{"compound": "trigonal titanium dioxide", "space_group": "P3221, #154", "system": "+2.4% equibiaxial strain in (11-20)", "method": "HSE", "calculated smallest direct gap [eV]": 4.996, "lab value": "unstrained TiO2 (anatase, I41/amd): smallest direct gap = 3.98 eV (experiment quoted from earlier work)"}